{"compound": "Ba2Au4ZnGaIn2", "space_group": "C222, orthorhombic", "system": "+1% isotropic strain within the (001) plane", "method": "r2SCAN+SOC", "density of states within about 0.2 eV of the Fermi level [states/eV per atom]": 0.520, "energy relative to the unstrained cell [meV/atom]": 0.831, "mean in-plane stress, positive in tension [GPa]": 0.532}
{"compound": "HfZr5C4", "space_group": "C2/m", "method": "r²SCAN", "field gradient Vzz (Hf) [×10²¹ V/m²]": -3.83, "field gradient's asymmetry (Hf)": 0.63, "quadrupole coupling size (Hf) [MHz]": 312, "highest NQR line (Hf) [MHz]": 64.1}
{"compound": "Sn2OFBr", "space_group": "Cmme, orthorhombic", "system": "strained +1.8% in shear between [010] and [001]", "method": "PBEsol", "remark": "without LO-TO splitting", "highest zone-center phonon frequency [cm-1]": 417}
{"compound": "amorphous Y–Hf–Zr–O (13.9 at.% Y, 11.1 at.% Hf, 10.7 at.% Zr and 64.3 at.% O)", "method": "r2SCAN+rVV10", "remark": "a learned potential made the glass", "density [g/cm³]": 6.69}
{"compound": "K3V5O14", "space_group": "P31m, trigonal", "system": "temperature: 300", "method": "Boltzmann equation in PET-MAD, on a structure that the potential relaxed and DFT didn't", "mean width of the phonons, as a share of their frequency, at 300 K by the Boltzmann equation in a learned potential [%]": 11.15}
{"compound": "NaSr2BiS4", "space_group": "Imma, orthorhombic", "method": "r2SCAN+rVV10 shifted to the HSE06 gap", "refractive index at 589 nm (along a)": 2.70, "refractive index at 589 nm (along b)": 2.62, "refractive index at 589 nm (along c)": 2.77}
{"compound": "YPd2Bi", "space_group": "Pmmn, orthorhombic", "method": "r²SCAN", "states at the Fermi level [per eV per atom]": 0.18}
{"compound": "PdPtB", "space_group": "Fdd2, orthorhombic", "method": "r²SCAN", "electrons per atom (filled shells, Pd 4d)": 9.2, "band centre from the Fermi level (filled shells, Pd 4d) [eV]": -3.16, "electrons per atom (filled shells, Pt 5d)": 8.8, "band centre from the Fermi level (filled shells, Pt 5d) [eV]": -4.64, "electrons per atom (filled shells, B 2p)": 2.4, "band centre from the Fermi level (filled shells, B 2p) [eV]": -5.44}
{"compound": "La2AgSe", "space_group": "Cmcm, orthorhombic", "method": "r2SCAN+rVV10", "shear modulus [GPa]": 23.1, "Young's modulus [GPa]": 61.7, "Poisson ratio": 0.34, "density [g/cm³]": 6.73, "hydrostatic bulk modulus [GPa]": 62.2, "universal anisotropy index": 2.3}
{"compound": "YCo2Zn10", "space_group": "C2/m", "method": "SOGGA", "density of states within about 0.4 eV of the Fermi level [states/eV per atom]": 0.511, "spin polarisation near the Fermi level [%]": -20.96, "largest spin moment on one atom [μB]": 1.174}
{"compound": "USCl3", "space_group": "Imma, orthorhombic", "method": "r2SCAN+rVV10", "electron mass (along a) [m_e]": 19, "electron mass (along b) [m_e]": 34, "electron mass (along c) [m_e]": 49}
{"compound": "K2CdSnS4", "space_group": "I-42m, tetragonal", "system": "+0.5% isotropic strain within the (110) plane", "method": "PBEsol", "lowest optical phonon at the zone centre (negative if imaginary) [cm⁻¹]": 66.04, "mean electronic relative permittivity": 5.115, "long-wavelength refractive index (mean over directions)": 2.262}
{"compound": "NaCu2AcF8", "space_group": "I422", "method": "r2SCAN+U", "sizes of spin moments (with spin-orbit coupling, Cu) [μB]": 0.79}
{"compound": "Ca2SnTe3", "space_group": "Immm", "method": "PBEsol", "formation energy [eV/atom]": -1.2}
{"compound": "C7H7ClN2", "space_group": "Cc, monoclinic", "method": "r2SCAN+rVV10", "electrons per atom (filled shells, Cl 3p)": 5.7, "band centre from the valence band top (filled shells, Cl 3p) [eV]": -0.48}
{"compound": "Ba2PbF6(100) surface", "space_group": "Immm, orthorhombic", "system": "4.3-Å-thick slab", "method": "r²SCAN", "surface energy [J/m2]": 0.4}
{"compound": "SrMg2Pd", "space_group": "Cmcm, orthorhombic", "system": "barium atom occupying a strontium lattice site (Ba_Sr), 1 out of 8", "method": "r²SCAN", "mean distance from the doped site to its 13 nearest neighbours [Å]": 3.586, "change in volume per atom [%]": 1.006}
{"compound": "MgNb4VO12", "space_group": "P1", "method": "r2SCAN+U", "electrons per atom (filled shells, Nb 4d)": 2.5, "band centre from the valence band top (filled shells, Nb 4d) [eV]": -6.03, "electrons per atom (filled shells, V 3d)": 3.4, "band centre from the valence band top (filled shells, V 3d) [eV]": -1.29, "electrons per atom (filled shells, O 2p)": 4.9, "band centre from the valence band top (filled shells, O 2p) [eV]": -4.80}
{"compound": "LuH2Br", "space_group": "R-3m", "method": "r2SCAN+rVV10", "theoretical layer band gap [eV]": 1.89, "theoretical layer least direct gap [eV]": 2.19}
{"compound": "Y6Pd13Al4", "space_group": "Im-3m, cubic", "method": "r²SCAN", "field gradient Vzz (Y) [×10²¹ V/m²]": 2.81, "field gradient's asymmetry (Y)": 0.00, "field gradient Vzz (Al) [×10²¹ V/m²]": 3.34, "field gradient's asymmetry (Al)": 0.00, "quadrupole coupling size (Al) [MHz]": 11.8, "highest NQR line (Al) [MHz]": 3.55}
{"compound": "Pr2Ti2O5S2", "space_group": "I4/mmm", "method": "r2SCAN + spin-orbit coupling", "remark": "The undoped crystal's own electrons and holes change the coefficient by 10 μV/K or more up to 10¹⁸ per cm³ at 900 K, and the second set's often at heavier doping and lower temperature too. Those values hang on the gap, and on giving electrons and holes the same relaxation time. r2SCAN usually makes a gap too narrow. In the DFT code and without spin-orbit coupling, HSE06 gives these bands a gap of 2.05 eV", "undoped Seebeck coefficient (600 K) [μV/K]": 18, "undoped Seebeck coefficient (900 K) [μV/K]": -59}
{"compound": "HfNbCu", "space_group": "P4/nmm, tetragonal", "method": "r²SCAN", "field gradient Vzz (Hf) [×10²¹ V/m²]": 4.89, "field gradient's asymmetry (Hf)": 0.00, "quadrupole coupling size (Hf) [MHz]": 399, "highest NQR line (Hf) [MHz]": 85.4, "field gradient Vzz (Nb) [×10²¹ V/m²]": 5.05, "field gradient's asymmetry (Nb)": 0.00}
{"compound": "C6H4ClN3", "space_group": "P-1, triclinic", "system": "at 1.5 GPa", "method": "r2SCAN+rVV10", "theoretical band gap [eV]": 2.9}
{"compound": "Ti4NiCu", "space_group": "P4/mmm, tetragonal", "method": "PET-OMat-S (machine-learned potential)", "lowest optical phonon at the zone centre (negative if imaginary) [cm⁻¹]": 111.2}
{"compound": "NaSn2(PO4)3", "space_group": "R-3, rhombohedral", "system": "mobile holes (h⁺)", "method": "r2SCAN + spin-orbit coupling", "remark": "The holes are so heavy that they may hop rather than move in bands, which the calculation assumes", "highest power factor over relaxation time (300 K) [×10¹⁰ W/(m K² s)]": 4.5, "highest power factor over relaxation time (600 K) [×10¹⁰ W/(m K² s)]": 5.3, "highest power factor over relaxation time (900 K) [×10¹⁰ W/(m K² s)]": 5.8}
{"compound": "ordered AgZnAl0.5Ga0.5Te3", "space_group": "P1, triclinic", "method": "DD-RSH-CAM+SOC", "theoretical band gap [eV]": 1.2}
{"compound": "LaIrSi", "space_group": "P213", "experimental value": "band gap = 0 eV (a metal, no gap)", "method": "r²SCAN", "theoretical band gap [eV]": 0.0}
{"compound": "Ba2Pt4Bi3Sb", "space_group": "P-4m2, tetragonal", "method": "r2SCAN+rVV10", "resistivity times mean free path along worst axis [×10⁻¹⁶ Ω m²]": 71.7}
{"compound": "Li2HfBr6", "space_group": "P-31m, trigonal", "system": "nanosheet, 1L nanosheet", "method": "LDA", "theoretical smallest direct gap [eV]": 3.328}
{"compound": "AgF2", "space_group": "Pbcn", "system": "(010) surface, 10.6 Å film", "method": "r²SCAN", "mean distance to the nearest neighbour [Å]": 2.076, "distance between the film's outermost nuclei [Å]": 8.962, "shortest distance between two atoms [Å]": 2.025}
{"compound": "Y2RuSi", "space_group": "P4/mmm", "method": "r²SCAN", "density of states within about 0.2 eV of the Fermi level [states/eV per atom]": 0.432, "mean Fermi velocity [10⁵ m/s]": 5.684, "Drude plasma energy (mean over directions) [eV]": 4.809, "Drude plasma energy (in the basal plane) [eV]": 4.381, "Drude plasma energy (along c) [eV]": 5.565, "resistivity times mean free path, ρλ (mean over directions) [10⁻¹⁶ Ω m²]": 14.58}
{"compound": "Ni3RhSi2", "space_group": "Pmc21, orthorhombic", "method": "r²SCAN", "interband ε2 (0.5 eV)": 34, "interband ε2 (0.75 eV)": 34, "interband ε2 (1 eV)": 34, "interband ε2 (1.25 eV)": 30, "interband ε2 (1.5 eV)": 28, "interband ε2 (2 eV)": 19}